{"formula": "CrB-type ZrSi", "xc": "PET-OMAD-S (machine-learned potential)", "lowest zone-center optical phonon frequency (negative if imaginary) [cm^-1]": 150.9, "direction-averaged CLTE at room temperature [×10⁻⁶ K⁻¹]": 8.428, "Grüneisen γ(300 K)": 1.589, "heat capacity at room temperature under constant pressure [J/(mol K)]": 44.52, "298.15 K entropy [J/(mol K)]": 49.16, "measured": "ZrSi (phase not stated): linear thermal expansion coefficient 8.3 10⁻⁶/K"}
{"formula": "Ga4PAs3", "sg": "I-42m", "xc": "PBEsol", "lowest zone-center optical phonon frequency (negative if imaginary) [cm^-1]": 78.07, "direction-averaged CLTE at room temperature [×10⁻⁶ K⁻¹]": 5.411, "Grüneisen γ(300 K)": 0.696, "heat capacity at room temperature under constant pressure [J/(mol K)]": 183.92, "298.15 K entropy [J/(mol K)]": 252.00}
{"formula": "ZrAl2Ga", "sg": "I4/mmm", "xc": "PET-OMAD-S (machine-learned potential)", "lowest zone-center optical phonon frequency (negative if imaginary) [cm^-1]": 86.94, "direction-averaged CLTE at room temperature [×10⁻⁶ K⁻¹]": 12.27, "α⊥c(300 K) [×10⁻⁶ K⁻¹]": 10.46, "linear expansion coefficient α∥c at room temperature [×10⁻⁶ K⁻¹]": 15.89, "Grüneisen γ(300 K)": 1.644, "heat capacity at room temperature under constant pressure [J/(mol K)]": 93.68}
{"formula": "In3GaPAs3", "sg": "R3m", "xc": "PET-OMAD-S (machine-learned potential)", "lowest zone-center optical phonon frequency (negative if imaginary) [cm^-1]": 35.62, "direction-averaged CLTE at room temperature [×10⁻⁶ K⁻¹]": 5.996, "Grüneisen γ(300 K)": 0.703, "heat capacity at room temperature under constant pressure [J/(mol K)]": 188.56, "298.15 K entropy [J/(mol K)]": 291.44}
{"formula": "B11 TiAu", "sg": "P4/nmm", "xc": "PET-OMAD-S (machine-learned potential)", "lowest zone-center optical phonon frequency (negative if imaginary) [cm^-1]": 106.2, "direction-averaged CLTE at room temperature [×10⁻⁶ K⁻¹]": 10.19, "Grüneisen γ(300 K)": 1.927, "heat capacity at room temperature under constant pressure [J/(mol K)]": 47.76, "298.15 K entropy [J/(mol K)]": 69.32}
{"formula": "TiW3", "sg": "Fm-3m", "xc": "r²SCAN", "lowest zone-center optical phonon frequency (negative if imaginary) [cm^-1]": 159.8, "direction-averaged CLTE at room temperature [×10⁻⁶ K⁻¹]": 5.299, "Grüneisen γ(300 K)": 1.668, "heat capacity at room temperature under constant pressure [J/(mol K)]": 96.16, "298.15 K entropy [J/(mol K)]": 127.00}
{"formula": "Ba2ScTaO6", "sg": "P4/mmm", "xc": "PBEsol", "lowest zone-center optical phonon frequency (negative if imaginary) [cm^-1]": 78.50, "direction-averaged optical dielectric constant": 5.071, "direction-averaged CLTE at room temperature [×10⁻⁶ K⁻¹]": 8.321, "Grüneisen γ(300 K)": 1.614, "heat capacity at room temperature under constant pressure [J/(mol K)]": 207.6, "298.15 K entropy [J/(mol K)]": 243.2}
{"formula": "CuAlSTe", "sg": "I2_12_12_1", "xc": "r²SCAN", "lowest zone-center optical phonon frequency (negative if imaginary) [cm^-1]": 56.76, "direction-averaged CLTE at room temperature [×10⁻⁶ K⁻¹]": 9.478, "Grüneisen γ(300 K)": 1.147, "heat capacity at room temperature under constant pressure [J/(mol K)]": 91.72, "298.15 K entropy [J/(mol K)]": 131.00}
{"formula": "SrCuAs", "sg": "P6_3/mmc", "xc": "PET-OMAD-S (machine-learned potential)", "lowest zone-center optical phonon frequency (negative if imaginary) [cm^-1]": 78.56, "direction-averaged CLTE at room temperature [×10⁻⁶ K⁻¹]": 16.74, "Grüneisen γ(300 K)": 1.561, "heat capacity at room temperature under constant pressure [J/(mol K)]": 73.83, "298.15 K entropy [J/(mol K)]": 114.90}
{"formula": "MgLu3C", "sg": "Pm-3m", "xc": "PBEsol", "lowest zone-center optical phonon frequency (negative if imaginary) [cm^-1]": 81.60, "direction-averaged CLTE at room temperature [×10⁻⁶ K⁻¹]": 8.120, "Grüneisen γ(300 K)": 1.035, "heat capacity at room temperature under constant pressure [J/(mol K)]": 119.65, "298.15 K entropy [J/(mol K)]": 184.05}
{"formula": "AgGaSe2", "sg": "P4_2/m", "xc": "r²SCAN", "lowest zone-center optical phonon frequency (negative if imaginary) [cm^-1]": 40.31, "direction-averaged CLTE at room temperature [×10⁻⁶ K⁻¹]": 1.785, "α⊥c(300 K) [×10⁻⁶ K⁻¹]": 5.456, "linear expansion coefficient α∥c at room temperature [×10⁻⁶ K⁻¹]": -5.557, "Grüneisen γ(300 K)": 0.032, "heat capacity at room temperature under constant pressure [J/(mol K)]": 95.08, "measured": "AgGaSe2 (I-42d): linear thermal expansion coefficient 7.1 10⁻⁶/K (300 K); AgGaSe2 (chalcopyrite, I-42d): linear thermal expansion coefficient 6.5 10⁻⁶/K (301 K, average over axes, X-ray powder diffraction), linear thermal expansion coefficient -13.3 10⁻⁶/K (along c, 301 K, X-ray powder diffraction)"}
{"formula": "Zr3In", "sg": "Pm-3n", "xc": "PET-OMAD-S (machine-learned potential)", "lowest zone-center optical phonon frequency (negative if imaginary) [cm^-1]": 81.13, "direction-averaged CLTE at room temperature [×10⁻⁶ K⁻¹]": 11.81, "Grüneisen γ(300 K)": 1.797, "heat capacity at room temperature under constant pressure [J/(mol K)]": 98.88, "298.15 K entropy [J/(mol K)]": 162.76}
{"formula": "SbInTe2", "sg": "R-3m", "xc": "PBEsol", "lowest zone-center optical phonon frequency (negative if imaginary) [cm^-1]": 54.19, "direction-averaged CLTE at room temperature [×10⁻⁶ K⁻¹]": 18.87, "Grüneisen γ(300 K)": 1.714, "heat capacity at room temperature under constant pressure [J/(mol K)]": 101.24, "298.15 K entropy [J/(mol K)]": 199.64}
{"formula": "wurtzite AlAs", "sg": "P63mc", "xc": "PBEsol", "lowest zone-center optical phonon frequency (negative if imaginary) [cm^-1]": 67.04, "direction-averaged CLTE at room temperature [×10⁻⁶ K⁻¹]": 3.539, "α⊥c(300 K) [×10⁻⁶ K⁻¹]": 3.594, "linear expansion coefficient α∥c at room temperature [×10⁻⁶ K⁻¹]": 3.429, "Grüneisen γ(300 K)": 0.479, "heat capacity at room temperature under constant pressure [J/(mol K)]": 44.24, "measured": "AlAs (F-43m): linear thermal expansion coefficient 5.2 10⁻⁶/K (300 K), Grüneisen parameter 0.66 (high-temperature value, thermal expansion), heat capacity 45.8 J/(mol K) (300 K); AlAs (sphalerite, F-43m): linear thermal expansion coefficient 5.2 10⁻⁶/K (300 to 1100 K, mean, from lattice parameter data)"}
{"formula": "WIr3", "sg": "Pm-3m", "xc": "PET-OMAD-S (machine-learned potential)", "lowest zone-center optical phonon frequency (negative if imaginary) [cm^-1]": 110.1, "direction-averaged CLTE at room temperature [×10⁻⁶ K⁻¹]": 7.199, "Grüneisen γ(300 K)": 2.667, "heat capacity at room temperature under constant pressure [J/(mol K)]": 97.68, "298.15 K entropy [J/(mol K)]": 143.48}
{"formula": "VMo3", "sg": "Fm-3m", "xc": "r²SCAN", "lowest zone-center optical phonon frequency (negative if imaginary) [cm^-1]": 223.5, "direction-averaged CLTE at room temperature [×10⁻⁶ K⁻¹]": 5.109, "Grüneisen γ(300 K)": 1.545, "heat capacity at room temperature under constant pressure [J/(mol K)]": 93.16, "298.15 K entropy [J/(mol K)]": 105.80}
{"formula": "stannite Cu2HgSiTe4", "sg": "I-42m", "xc": "r²SCAN", "lowest zone-center optical phonon frequency (negative if imaginary) [cm^-1]": 36.70, "direction-averaged CLTE at room temperature [×10⁻⁶ K⁻¹]": 10.08, "Grüneisen γ(300 K)": 1.147, "heat capacity at room temperature under constant pressure [J/(mol K)]": 192.40, "298.15 K entropy [J/(mol K)]": 335.52}
{"formula": "arsenopyrite (FeAsS)", "case": "at p = 1.5 GPa", "xc": "PET-OMAD-S (machine-learned potential)", "lowest zone-center optical phonon frequency (negative if imaginary) [cm^-1]": 140.8, "direction-averaged CLTE at room temperature [×10⁻⁶ K⁻¹]": 7.390, "Grüneisen γ(300 K)": 1.340, "heat capacity at room temperature under constant pressure [J/(mol K)]": 64.17, "298.15 K entropy [J/(mol K)]": 62.40, "measured": "FeAsS (P21/c) at ambient pressure: linear thermal expansion coefficient 10.3 10⁻⁶/K (300 to 673 K, in situ synchrotron X-ray diffraction), heat capacity 68.43 J/(mol K) (298.15 K, calorimetry from 5 K to above 600 K), standard entropy 68.49 J/(mol K) (298.15 K, integrated low-temperature calorimetric heat capacity)"}
{"formula": "MoSi2-type Zr2Pd", "sg": "I4/mmm", "xc": "PBEsol", "lowest zone-center optical phonon frequency (negative if imaginary) [cm^-1]": 121.1, "direction-averaged CLTE at room temperature [×10⁻⁶ K⁻¹]": 9.627, "Grüneisen γ(300 K)": 1.857, "heat capacity at room temperature under constant pressure [J/(mol K)]": 74.58, "298.15 K entropy [J/(mol K)]": 118.26}
{"formula": "B3PAsSb", "sg": "Cm", "xc": "PBEsol", "lowest zone-center optical phonon frequency (negative if imaginary) [cm^-1]": 145.3, "direction-averaged CLTE at room temperature [×10⁻⁶ K⁻¹]": 3.713, "Grüneisen γ(300 K)": 0.759, "heat capacity at room temperature under constant pressure [J/(mol K)]": 102.06, "298.15 K entropy [J/(mol K)]": 95.22}
{"formula": "Pb2GeSi7", "sg": "Imm2", "xc": "PBEsol", "lowest zone-center optical phonon frequency (negative if imaginary) [cm^-1]": 30.79, "direction-averaged CLTE at room temperature [×10⁻⁶ K⁻¹]": 2.052, "Grüneisen γ(300 K)": 0.281, "heat capacity at room temperature under constant pressure [J/(mol K)]": 217.5, "298.15 K entropy [J/(mol K)]": 295.4}
{"formula": "Mg2SnS3", "sg": "P-3m1", "xc": "PET-OMAD-S (machine-learned potential)", "lowest zone-center optical phonon frequency (negative if imaginary) [cm^-1]": 79.11, "direction-averaged CLTE at room temperature [×10⁻⁶ K⁻¹]": 17.18, "α⊥c(300 K) [×10⁻⁶ K⁻¹]": 16.99, "linear expansion coefficient α∥c at room temperature [×10⁻⁶ K⁻¹]": 17.56, "Grüneisen γ(300 K)": 1.810, "heat capacity at room temperature under constant pressure [J/(mol K)]": 143.34}
{"formula": "chalcopyrite CdSnSb2", "xc": "r²SCAN", "lowest zone-center optical phonon frequency (negative if imaginary) [cm^-1]": 35.07, "direction-averaged CLTE at room temperature [×10⁻⁶ K⁻¹]": 5.368, "Grüneisen γ(300 K)": 0.601, "heat capacity at room temperature under constant pressure [J/(mol K)]": 97.08, "298.15 K entropy [J/(mol K)]": 179.36}
{"formula": "ZrNiCuAl", "sg": "F-43m", "xc": "PBEsol", "lowest zone-center optical phonon frequency (negative if imaginary) [cm^-1]": 121.7, "direction-averaged CLTE at room temperature [×10⁻⁶ K⁻¹]": 11.26, "Grüneisen γ(300 K)": 1.894, "heat capacity at room temperature under constant pressure [J/(mol K)]": 96.08, "298.15 K entropy [J/(mol K)]": 131.12}
{"formula": "IrPtGe", "sg": "F-43m", "xc": "PBEsol", "lowest zone-center optical phonon frequency (negative if imaginary) [cm^-1]": 165.9, "direction-averaged CLTE at room temperature [×10⁻⁶ K⁻¹]": 7.461, "Grüneisen γ(300 K)": 2.110, "heat capacity at room temperature under constant pressure [J/(mol K)]": 72.33, "298.15 K entropy [J/(mol K)]": 104.55}
{"formula": "Ti2NbCuAl4", "sg": "Pmmm", "xc": "PBEsol", "lowest zone-center optical phonon frequency (negative if imaginary) [cm^-1]": 122.9, "direction-averaged CLTE at room temperature [×10⁻⁶ K⁻¹]": 9.985, "Grüneisen γ(300 K)": 1.567, "heat capacity at room temperature under constant pressure [J/(mol K)]": 183.52, "298.15 K entropy [J/(mol K)]": 205.28}
{"formula": "Sc2SSe2", "sg": "Immm", "xc": "PET-OMAD-S (machine-learned potential)", "lowest zone-center optical phonon frequency (negative if imaginary) [cm^-1]": 102.5, "direction-averaged CLTE at room temperature [×10⁻⁶ K⁻¹]": 11.19, "Grüneisen γ(300 K)": 0.936, "heat capacity at room temperature under constant pressure [J/(mol K)]": 117.55, "298.15 K entropy [J/(mol K)]": 162.45}
{"formula": "ScTe", "sg": "P-6m2", "xc": "PBEsol", "lowest zone-center optical phonon frequency (negative if imaginary) [cm^-1]": 206.4, "direction-averaged CLTE at room temperature [×10⁻⁶ K⁻¹]": 12.38, "α⊥c(300 K) [×10⁻⁶ K⁻¹]": 13.43, "linear expansion coefficient α∥c at room temperature [×10⁻⁶ K⁻¹]": 10.30, "Grüneisen γ(300 K)": 1.536, "heat capacity at room temperature under constant pressure [J/(mol K)]": 50.08}
{"formula": "ZrRuAl2", "sg": "F-43m", "xc": "PBEsol", "lowest zone-center optical phonon frequency (negative if imaginary) [cm^-1]": 161.1, "direction-averaged CLTE at room temperature [×10⁻⁶ K⁻¹]": 9.961, "Grüneisen γ(300 K)": 1.999, "heat capacity at room temperature under constant pressure [J/(mol K)]": 91.44, "298.15 K entropy [J/(mol K)]": 109.60}
{"formula": "InGaAl2N4", "sg": "Amm2", "xc": "PET-OMAD-S (machine-learned potential)", "lowest zone-center optical phonon frequency (negative if imaginary) [cm^-1]": 107.3, "direction-averaged CLTE at room temperature [×10⁻⁶ K⁻¹]": 3.579, "Grüneisen γ(300 K)": 0.768, "heat capacity at room temperature under constant pressure [J/(mol K)]": 138.40, "298.15 K entropy [J/(mol K)]": 121.76}
{"formula": "trigonal BaSi2", "sg": "P-3m1", "xc": "PBEsol", "lowest zone-center optical phonon frequency (negative if imaginary) [cm^-1]": 145.3, "direction-averaged CLTE at room temperature [×10⁻⁶ K⁻¹]": 10.52, "α⊥c(300 K) [×10⁻⁶ K⁻¹]": 12.12, "linear expansion coefficient α∥c at room temperature [×10⁻⁶ K⁻¹]": 7.314, "Grüneisen γ(300 K)": 1.144, "heat capacity at room temperature under constant pressure [J/(mol K)]": 69.72, "measured": "BaSi2 (Pnma): linear thermal expansion coefficient 8.2 10⁻⁶/K (293 to 923 K)"}
{"formula": "AlNbO4", "sg": "P2/c", "xc": "r²SCAN", "lowest zone-center optical phonon frequency (negative if imaginary) [cm^-1]": 156.7, "direction-averaged CLTE at room temperature [×10⁻⁶ K⁻¹]": 4.357, "Grüneisen γ(300 K)": 0.967, "heat capacity at room temperature under constant pressure [J/(mol K)]": 104.70, "298.15 K entropy [J/(mol K)]": 83.10, "measured": "AlNbO4 (C2/m): heat capacity 98.88 J/(mol K) (polycrystal, 273 K, DSC)"}